Computed values

When MoOBr2I2 (No. 12) (+1.5% biaxial strain parallel to (001)) is calculated with PBEsol+DMFT, the electronic heat capacity coefficient γ is 3.708 mJ/(mol K²).

When NbPt5 (No. 65) is calculated with r2SCAN, the energy above hull is 15 meV/atom, the cohesive energy is 6.33 eV/atom, the states at Fermi level is 0.75 per eV per atom, the unenhanced Sommerfeld coefficient is 10.56 mJ/(mol K²), the density is 19 g/cm³ and the formation energy with spin-orbit coupling is -0.501 eV/atom.

In the lab, Ni2HfAl (Fm-3m) shows a Sommerfeld coefficient of 10.848 mJ/(mol K²) (Heusler) and a formation enthalpy of -232.8 kJ/mol, or -0.6032 eV/atom (high-temperature direct synthesis calorimetry). When Heusler Ni2HfAl (No. 225) is calculated with r2SCAN, the energy above hull is 17 meV/atom, the cohesive energy is 5.45 eV/atom, the states at Fermi level is 0.67 per eV per atom, the unenhanced Sommerfeld coefficient is 6.32 mJ/(mol K²), the density is 9.72 g/cm³ and the formation energy with spin-orbit coupling is -0.639 eV/atom.

Measurements on HfPd (Cmcm) find a formation enthalpy of -134.8 kJ/mol (high-temperature mixing calorimetry at 1400 K). We ran r2SCAN on HfPd (No. 63) and found that its energy above hull is 0.0 meV/atom, its cohesive energy is 5.92 eV/atom, its states at Fermi level is 0.57 per eV per atom, its unenhanced Sommerfeld coefficient is 2.68 mJ/(mol K²), its density is 12.8 g/cm³ and its formation energy with spin-orbit coupling is -0.687 eV/atom.

When melt-quenched amorphous Cu0.58Zr0.42 is calculated with r2SCAN (remark: a learned potential made the glass), the vibrational entropy at 300 K is 4.41 k_B per atom and the zero-point energy is 27.4 meV/atom.

When Sr3Rh4Ge4 (I-43m) is calculated with r2SCAN, the energy above hull is 11 meV/atom, the cohesive energy is 4.67 eV/atom, the states at Fermi level is 0.42 per eV per atom, the unenhanced Sommerfeld coefficient is 10.9 mJ/(mol K²) and the density is 7.00 g/cm³.

We ran r2SCAN, harmonic, at constant volume on LaGaAl (No. 191) and found that its harmonic heat capacity at 298 K by r2SCAN is 70.5 J/(mol K).

In the lab, Ce3Pt3Bi4 (I-43d) shows a Sommerfeld coefficient of 9 mJ/(mol K²) (single crystal, small-gap semiconductor, from extrinsic carriers, specific heat). We ran r2SCAN+rVV10 on Ce3Pt3Bi4 (No. 220) and found that its energy above hull is 9 meV/atom, its cohesive energy is 5.12 eV/atom, its states at Fermi level is 1.01 per eV per atom, its unenhanced Sommerfeld coefficient is 23.9 mJ/(mol K²), its density is 12.13 g/cm³ and its formation energy with spin-orbit coupling is -0.923 eV/atom.

When ScPtIn2 (No. 63) is calculated with r2SCAN, the energy above hull is 39 meV/atom, the cohesive energy is 4.38 eV/atom, the states at Fermi level is 0.41 per eV per atom, the unenhanced Sommerfeld coefficient is 3.84 mJ/(mol K²), the density is 9.45 g/cm³ and the formation energy with spin-orbit coupling is -0.751 eV/atom.

We ran r2SCAN+rVV10 on AsTe2 (No. 12) and found that its energy above hull is 58 meV/atom, its cohesive energy is 2.64 eV/atom, its states at Fermi level is 0.37 per eV per atom, its unenhanced Sommerfeld coefficient is 2.64 mJ/(mol K²), its density is 6.21 g/cm³ and its formation energy with spin-orbit coupling is 0.051 eV/atom.

When glassy Ge0.13Sb0.32Te0.55 is calculated with r2SCAN+rVV10 (remark: a learned potential made the glass), the vibrational entropy at 300 K is 5.92 k_B per atom and the zero-point energy is 17.9 meV/atom.

Experiment gives HfO2 (phase not stated) a heat capacity of 60.25 J/(mol K) (298.15 K) and a standard entropy of 59 J/(mol K) (298 K). We ran PBEsol on HfO2 (No. 12) and found that its lowest optical phonon at the zone centre (negative if imaginary) is 76.02 cm⁻¹, its mean Grüneisen parameter at 300 K is 0.200, its heat capacity at constant pressure at 300 K is 57.72 J/(mol K) and its entropy at 298.15 K is 63.03 J/(mol K).

We ran r2SCAN on ScHfCo (No. 12) and found that its energy above hull is 112 meV/atom, its cohesive energy is 5.20 eV/atom, its states at Fermi level is 0.71 per eV per atom, its unenhanced Sommerfeld coefficient is 4.98 mJ/(mol K²), its density is 8.38 g/cm³ and its formation energy with spin-orbit coupling is -0.168 eV/atom.

We ran r2SCAN+rVV10 on Bi3Te (No. 59) and found that its energy above hull is 104 meV/atom, its cohesive energy is 2.55 eV/atom, its states at Fermi level is 0.67 per eV per atom, its unenhanced Sommerfeld coefficient is 6.36 mJ/(mol K²) and its density is 9.34 g/cm³.

We ran r2SCAN on Pd8Pt2Sn (No. 12) and found that its energy above hull is 2 meV/atom, its cohesive energy is 4.52 eV/atom, its states at Fermi level is 1.12 per eV per atom, its unenhanced Sommerfeld coefficient is 29.0 mJ/(mol K²), its density is 13.41 g/cm³ and its formation energy with spin-orbit coupling is -0.210 eV/atom.

Experimentally, SrO (Fm-3m) has a linear thermal expansion coefficient of 13.3 10⁻⁶/K (273 to 1473 K) and a heat capacity of 44.5 J/(mol K) (298.15 K). Experimentally, SrO (NaCl type, Fm-3m) has a linear thermal expansion coefficient of 13.5 10⁻⁶/K. Experimentally, SrO (cubic, Fm-3m) has a linear thermal expansion coefficient of 13.95 10⁻⁶/K (298 to 1473 K). Experimentally, SrO (rock salt, Fm-3m) has a Grüneisen parameter of 1.733 (296 K, thermodynamic, from expansion, bulk modulus and heat capacity). When SrO (No. 194) (P63/mmc before relaxation) is calculated with PET-OMAD-S (machine-learned potential), the lowest optical phonon at the zone centre (negative if imaginary) is 121.5 cm⁻¹, the mean linear thermal expansion coefficient at 300 K is 9.121 10⁻⁶/K, the thermal expansion coefficient across the c axis at 300 K is 7.099 10⁻⁶/K, the thermal expansion coefficient along the c axis at 300 K is 13.16 10⁻⁶/K, the mean Grüneisen parameter at 300 K is 1.085 and the heat capacity at constant pressure at 300 K is 44.82 J/(mol K).

We ran r2SCAN+rVV10 on BiAs (No. 160) and found that its cohesive energy is 2.85 eV/atom, its states at Fermi level is 0.02 per eV per atom, its unenhanced Sommerfeld coefficient is 0.10 mJ/(mol K²) and its density is 8.46 g/cm³.

When Sr2Ru3B5 (No. 5) is calculated with r2SCAN, the energy above hull is 21 meV/atom, the cohesive energy is 5.75 eV/atom, the states at Fermi level is 0.26 per eV per atom, the unenhanced Sommerfeld coefficient is 6.2 mJ/(mol K²) and the density is 6.11 g/cm³.

When PdSeO4 (C2/c) is calculated with r2SCAN, the vibrational entropy (50 K) is 13.8 J/(mol K), the vibrational entropy (100 K) is 38.4 J/(mol K), the vibrational entropy (200 K) is 85.2 J/(mol K), the vibrational entropy (298 K) is 124.8 J/(mol K), the vibrational entropy (600 K) is 211.2 J/(mol K) and the vibrational entropy (1000 K) is 283.2 J/(mol K).

When Mn2Ni3Si3 (No. 11) is calculated with PET-OMat, harmonic, at constant volume, on a structure that the potential relaxed and DFT didn't, the harmonic heat capacity at 298 K by a learned potential is 175.2 J/(mol K).

When La2Pd4Ge3As (No. 115) is calculated with r2SCAN, the energy above hull is 65 meV/atom, the cohesive energy is 4.78 eV/atom, the states at Fermi level is 0.63 per eV per atom, the unenhanced Sommerfeld coefficient is 14.8 mJ/(mol K²) and the density is 8.44 g/cm³.

When Mg3RuNi2In3 (P-62m) is calculated with PBEsol+DMFT, the electronic heat capacity coefficient γ is 14.175 mJ/(mol K²).

We ran r2SCAN on defect spinel Zn2Ti3O8 and found that its vibrational entropy (50 K) is 10 J/(mol K), its vibrational entropy (100 K) is 49 J/(mol K), its vibrational entropy (200 K) is 143 J/(mol K), its vibrational entropy (298 K) is 229 J/(mol K), its vibrational entropy (600 K) is 421 J/(mol K) and its vibrational entropy (1000 K) is 578 J/(mol K).

When Fe3Pt (No. 63) is calculated with r2SCAN, the energy above hull is 41 meV/atom, the cohesive energy is 5.08 eV/atom, the states at Fermi level is 0.61 per eV per atom, the unenhanced Sommerfeld coefficient is 5.76 mJ/(mol K²), the density is 11.56 g/cm³ and the formation energy with spin-orbit coupling is -0.164 eV/atom.

When GaBiO4 (Cmmm) is calculated with PBEsol, the mean linear thermal expansion coefficient at 300 K is 5.383 10⁻⁶/K, the mean Grüneisen parameter at 300 K is 0.960, the heat capacity at constant pressure at 300 K is 118.38 J/(mol K) and the entropy at 298.15 K is 126.60 J/(mol K).

We ran r2SCAN on orthorhombic BiVO4 and found that its isochoric heat capacity (50 K) is 27.6 J/(mol K), its isochoric heat capacity (100 K) is 58.2 J/(mol K), its isochoric heat capacity (200 K) is 94.8 J/(mol K), its isochoric heat capacity (298 K) is 114.6 J/(mol K), its isochoric heat capacity (600 K) is 138.0 J/(mol K) and its isochoric heat capacity (1000 K) is 145.2 J/(mol K).

We ran r2SCAN on Ca3LaMg2 (No. 26) and found that its energy above hull is 54 meV/atom, its cohesive energy is 2.29 eV/atom, its states at Fermi level is 1.12 per eV per atom, its unenhanced Sommerfeld coefficient is 15.90 mJ/(mol K²) and its density is 2.44 g/cm³.

When Gd3Rh2Cd3 (No. 189) is calculated with r2SCAN, the energy above hull is 1 meV/atom, the cohesive energy is 3.83 eV/atom, the states at Fermi level is 0.51 per eV per atom, the unenhanced Sommerfeld coefficient is 9.52 mJ/(mol K²) and the density is 9.21 g/cm³.

In the lab, PdAsSe (kalungaite, Pa-3) shows a density of 7.59 g/cm³ (calculated from X-ray cell, natural mineral). We ran r2SCAN on PdAsSe (P213) and found that its energy above hull is 0.0 meV/atom, its cohesive energy is 3.55 eV/atom, its states at Fermi level is 0.52 per eV per atom, its unenhanced Sommerfeld coefficient is 3.66 mJ/(mol K²) and its density is 7.46 g/cm³.

When Co2WAl (No. 123) is calculated with r2SCAN, the lowest optical phonon at the zone centre (negative if imaginary) is 154.2 cm⁻¹, the mean linear thermal expansion coefficient at 300 K is 7.439 10⁻⁶/K, the mean Grüneisen parameter at 300 K is 1.808, the heat capacity at constant pressure at 300 K is 90.56 J/(mol K) and the entropy at 298.15 K is 100.00 J/(mol K).

When Ca2YGa8 (No. 71) is calculated with r2SCAN, the energy above hull is 4 meV/atom, the cohesive energy is 3.38 eV/atom, the states at Fermi level is 0.30 per eV per atom, the unenhanced Sommerfeld coefficient is 7.7 mJ/(mol K²) and the density is 5.30 g/cm³.

When Sc5PtAg4 (No. 123) is calculated with r2SCAN, the energy above hull is 27 meV/atom, the cohesive energy is 4.21 eV/atom, the states at Fermi level is 0.65 per eV per atom, the unenhanced Sommerfeld coefficient is 15.3 mJ/(mol K²), the density is 7.27 g/cm³ and the formation energy with spin-orbit coupling is -0.480 eV/atom.